Measured properties

- LuB12 (UB12 type, Fm-3m, 52 atoms per cell): cell volume (measured) 415.7 Å³
- Th2Co7 (β, rhombohedral β-Gd2Co7 type, R-3m, hexagonal axes, 54 atoms per cell, X-ray powder diffraction): cell volume (measured) 808.7 Å³
- C9H9Br2CuN2 (C2/m, 92 atoms per cell, 293 K, diffraction): cell volume (measured) 1073 Å³
- CeMg2 (MgCu2 type, Fd-3m, Z = 8): cell volume (measured) 660.8 Å³
- Cr2CuO4 (I41/amd, Z = 4, 293 K, diffraction): cell volume (measured) 282.8 Å³
- VCl3 (R-3, hexagonal axes, Z = 6, X-ray diffraction): cell volume (measured) 552.2 Å³
- PuCo2 (Cu2Mg type, Fd-3m, Z = 8): cell volume (measured) 355 Å³
- C8H5NO8U (C2/c, Z = 4, 298 K, diffraction): cell volume (measured) 1078 Å³
- SrLaCuS3 (Pnma, 24 atoms per cell, powder X-ray diffraction): cell volume (measured) 536 Å³
- CoSb3 (skutterudite, Im-3, 32 atoms per cell): cell volume (measured) 738.8 Å³
- GdCu4Ag (AuBe5 type, F-43m, 24 atoms per cell, powder, X-ray diffraction): cell volume (measured) 367.5 Å³
- TiO2 (anatase, I41/amd, 12 atoms per cell, powder XRD): cell volume (measured) 135.7 Å³
- Na3Sb (hexagonal, P63/mmc, Z = 2): cell volume (measured) 237.3 Å³
- YCrO3 (orthorhombic distorted perovskite, Pnma, Z = 4, ceramic, 300 K, Pnma setting, powder XRD): cell volume (measured) 217.9 Å³
- ThSiO4 (P21/c, 24 atoms per cell, diffraction): cell volume (measured) 297.2 Å³
- ZnIn2S4 (P-3m1, 14 atoms per cell, diffraction): cell volume (measured) 316.8 Å³
- Li2TiO3 (C2/c, Z = 8, diffraction): cell volume (measured) 425.2 Å³
- CaO (NaCl type, Fm-3m, 8 atoms per cell): cell volume (measured) 110.7 Å³
- Y2Fe17 (Th2Ni17 type, P63/mmc, 38 atoms per cell, X-ray diffraction): cell volume (measured) 515.1 Å³
- Zn3P2 (tetragonal, P42/nmc, Z = 8): cell volume (measured) 755.2 Å³
- ThSe (Fm-3m, Z = 4, diffraction): cell volume (measured) 201.5 Å³
- LuCu3Mn4O12 (Im-3, Z = 2, 295 K, neutron or synchrotron X-ray diffraction): cell volume (measured) 379.6 Å³
- Ca (γ, hcp, P63/mmc, 2 atoms per cell, 733 K): cell volume (measured) 90.03 Å³
- C3O5N5F (P21/c, 56 atoms per cell, 150 K, diffraction): cell volume (measured) 709.6 Å³